Simulation summary

With HSE06, we obtain for Zr2Te3Se (Cm) an energy of formation of -1.10 eV per atom. With r2SCANh, we obtain for vaesite (nickel disulfide) a spin moment of Ni of 1.46 μB. Measurements on it find an ordered moment of 1.17 μB (for Ni, 4.2 K, neutron powder diffraction). Calculations on AcHfIrO6 (P312) with r2SCAN yield an electrons per atom (filled shells, Ac 6d) of 0.9, a band centre from the valence band top (filled shells, Ac 6d) of -3.98 eV, an electrons per atom (filled shells, Ac 5f) of 0.4, a band centre from the valence band top (filled shells, Ac 5f) of -3.37 eV, an electrons per atom (filled shells, Hf 5d) of 1.7 and a band centre from the valence band top (filled shells, Hf 5d) of -4.38 eV. Calculations on Br<sub>3</sub>Cs<sub>2</sub>HgI (Immm) with PBEsol yield a mean electronic relative permittivity of 4.274 and a long-wavelength refractive index (mean over directions) of 2.067. With r2SCAN, we obtain for Ag<sub>3</sub>GaSr<sub>2</sub> (Fmmm) a unscreened plasma energy of free electrons of 3.85 eV, a least unscreened plasma energy over polarisations of 3.23 eV, a lowest plasmon of 8.37 eV, a plasmonic quality −ε1/ε2 at 633 nm of 1.3, a sunlight absorbed by an opaque piece of 32 % and a daylight through a 10 nm film of 44 %. Calculations on ScSi<sub>2</sub> (scandium disilicide) (Fm-3m) with PBEsol yield a volume of 19.4 Å³ per atom. As measured, ScSi2 (P6/mmm) has a volume of 15.02 Å³/atom (diffraction). With r2SCAN, we obtain for NiIr2Sn4 (R-3m) an interband ε2 (3 eV) of 13 and an interband ε2 (5 eV) of 9.4. Calculations on Co3TeO8 (P63mc) with r2SCAN+U yield a sizes of spin moments (with spin-orbit coupling, Co) of 0.16 μB and a net spin moment (with spin-orbit coupling) of 1.00 μB per formula unit. Calculations on the hydrogen interstitial (H<sub>i</sub>) in STe<sub>2</sub>Y<sub>2</sub> (R-3m) with r2SCAN+rVV10, against HSE06's band edges yield a defect's donor level, below the conduction-band bottom of 0.64 eV, a defect's acceptor level, above the valence-band top of 0.47 eV, a defect's deepest level, from the nearer band edge of 0.47 eV and a formation energy of interstitial H⁺ at the valence-band top of 0.76 eV. With r2SCAN, we obtain for Y2Pt9Bi (P4/mmm) a states at the Fermi level per eV per atom of its element (Y 4d) of 0.12, a states at the Fermi level per eV per atom of its element (Pt 5d) of 0.49, a states at the Fermi level per eV per atom of its element (Bi 6s) of 0.013 and a states at the Fermi level per eV per atom of its element (Bi 6p) of 0.17. Calculations on As<sub>2</sub>BaCu<sub>2</sub> (P4/mmm) (keeping the BaPd<sub>2</sub>As<sub>2</sub> lattice) with rev-vdW-DF2 yield a density of states within about 0.2 eV of the Fermi level of 0.401 states/eV per atom. Calculations on Cu<sub>4</sub>Mg<sub>2</sub>ScTi (P4/mmm) with r2SCAN yield a permittivity at 633 nm (ε1) of -2.5 and a permittivity at 633 nm (ε2) of 12. With HSE06, we obtain for a nitrogen vacancy defect (Vac<sub>N</sub>) in BeCN<sub>2</sub> (I-4m2) a transition level above valence band (+1/0) of 3.52 eV, a transition level below conduction band (+1/0) of 1.49 eV, a transition level above valence band (0/-2) of 3.72 eV, a transition level below conduction band (0/-2) of 1.28 eV, a transition level above valence band (-2/-3) of 4.89 eV and a transition level below conduction band (-2/-3) of 0.12 eV. With r2SCAN+rVV10, we obtain for niobium(100) deposited on titanium monosilicide (210) a work of separation of 3.48 J/m², a shortest distance across of 2.45 Å and a contact potential of -0.820 eV. With r2SCAN+rVV10, we obtain for Ba<sub>2</sub>HfS<sub>4</sub>(001) deposited on Na<sub>4</sub>OI<sub>2</sub>(001) a work of separation of 0.25 J/m², a shortest distance across of 3.09 Å and an interface dipole of -0.12 eV. With HSE06, we obtain for AuInPd<sub>2</sub>Sn<sub>4</sub> (P-3m1) (keeping the AuCu<sub>2</sub>InSn<sub>4</sub> lattice) a calculated band gap of 0.00 eV.